Calculated properties

alpha-strontium aluminate (on the r2SCAN structure) was studied in LC-ωPBE, where its calculated band gap E_g equals 11.44 eV. Experiment gives SrAl2O4 (P21) a band gap of 6.5 eV. CaVO3 (Cmcm, No. 63) was studied in PBEsol+U, where its calculated band gap E_g equals 2.69 eV.